At the DFT (r2SCAN) level, tetragonal Nb2BaO6 in P4/m, tetragonal shows a volume of 14 Å³ per atom. Experimentally, Nb2BaO6 (P21/c) has a volume of 13.86 Å³/atom (diffraction). According to r²SCAN+rVV10 with HSE06 band edges, the titanium dioxide (101) [P4_2/mnm]/trigonal strontium metaantimonate (11-20) heterojunction has a valence offset (film less substrate) of 2.03 eV and a conduction offset (film less substrate) of 0.55 eV.